DFT results

With r²SCAN, we obtain for Ti6AgBi2 (space group P-62m) (remark: metallic, and in good metals electrons carry most of the heat) a ratio of bulk modulus to shear modulus of 2.60, a speed of longitudinal sound waves of 4.51 km/s, a v_t of 2.27 km/s, an average sound velocity of 2.55 km/s, a Debye temperature (Θ_D) of 283 K and a theoretical minimum κ_L of 0.70 W/m-K.
With r²SCAN, we obtain for KYP4O12 (space group C2/c) an electron band mass of 0.53 m0.
Calculations on AgSc(SO4)2 (space group C2/m) with r²SCAN yield a vibrational free energy F_vib at T = 50 K of 88 meV per atom, a vibrational free energy F_vib at T = 100 K of 86 meV per atom, a vibrational free energy F_vib at T = 200 K of 74 meV per atom, a vibrational free energy F_vib at T = 298 K of 56 meV per atom, a vibrational free energy F_vib at T = 600 K of -31 meV per atom and a vibrational free energy F_vib at T = 1000 K of -198 meV per atom.
Calculations on HfCo2Bi (space group P3) with r2SCAN+rVV10 (remark: the magnetic order is undecided) yield a net spin moment of 0.47 μB per atom.
Calculations on Ag8Hg16In7NbSe32 (space group P1) with r2SCAN+rVV10 (remark: the magnetic order is undecided) yield a max. atomic moment of 1.02 μB, a net magnetization of 0.01 T, a magnitude of the spin polarization at the Fermi level of 81 % and a magnetic energy difference ΔE = E_other − E_FM (lowest-energy other order) of 0.0 meV per magnetic atom.
With r²SCAN, we obtain for Na5NiO2S (space group P4/mmm) an average volume per atom of 18.4 Å3/atom. In experiments on it, the volume is 18.99 Å³/atom (diffraction).
With r²SCAN, we obtain for Cu2HgSiSe2S2 (space group Fmm2) a hole eff. mass (b direction) of 0.63 m0, a m_h* along c of 1.0 m0 and an a-axis hole mass m_h,a of 1.6 m0.
Calculations on DyIrSi3 (space group I4mm) with r²SCAN yield a volume-specific absorption cross-section σ_abs/V of a small sphere in H₂O (400–700 nm) of 11 μm²/μm³ and a volume-specific absorption cross-section σ_abs/V of a small sphere in H₂O (700–1350 nm) of 4.7 μm²/μm³.
With HSE06, we obtain for TmCuW2O8 (space group P2/c) (remark: 4f levels left out) a calculated E_g of 2.06 eV.
Calculations on ErCdNpO6 (space group P42nm) with r²SCAN yield a hole eff. mass (ab plane) of 4.0 m0 and a m_h* along c of 4.3 m0.
With r2SCAN+rVV10, we obtain for KTlZn2Cl8 (space group C2/m) a ΔE_hull of 35 meV per atom, a cohesive energy of 2.82 eV per atom, a volumetric mass density of 3.41 g/cm3 and a formation energy with SOC of -1.381 eV per atom.
With r²SCAN, we obtain for ScNiSi2 (space group Immm) a volume-specific absorption cross-section σ_abs/V of a small sphere in H₂O (400–700 nm) of 12 μm²/μm³ and a volume-specific absorption cross-section σ_abs/V of a small sphere in H₂O (700–1350 nm) of 5.5 μm²/μm³.
Calculations on CsNpPuO6 (space group C2/m) with r²SCAN yield an effective mass of electrons at an angle of 3° to the crystallographic a axis of 2.2 m0, an effective electron mass in the b direction of 2.5 m0 and an electron effective mass at 3° from the normal to the ab plane of 9.3 m0.
With r2SCAN+rVV10, harmonic, we obtain for Zr2TeI2 (space group P6_3/mmc) a lowest zone-center optical phonon frequency from r2SCAN (imaginary modes shown as negative) of 14 cm-1, a highest q = 0 phonon frequency from the analytic part of the r2SCAN dynamical matrix of 219 cm-1, a lowest phonon frequency at cell-doubling wave vectors from r2SCAN (negative values denote imaginary modes) of 10 cm-1, a max. imag. phonon freq. (r2SCAN, listed as negative, 0 if none) of 0 cm-1, a phonon cutoff frequency from r2SCAN of 220 cm-1 and a first moment of the normalized r2SCAN phonon density of states of 139 cm-1.
Calculations on K2CaNpSe4 (space group P2/m) with r2SCAN+rVV10 yield an electron band mass of 5.60 m0.
With PET-OMAD-S (machine-learned potential), we obtain for Rb3NaAuICl2 (space group Pm) (remark: without LO-TO splitting) a highest-frequency Γ mode without LO–TO splitting of 147 cm-1.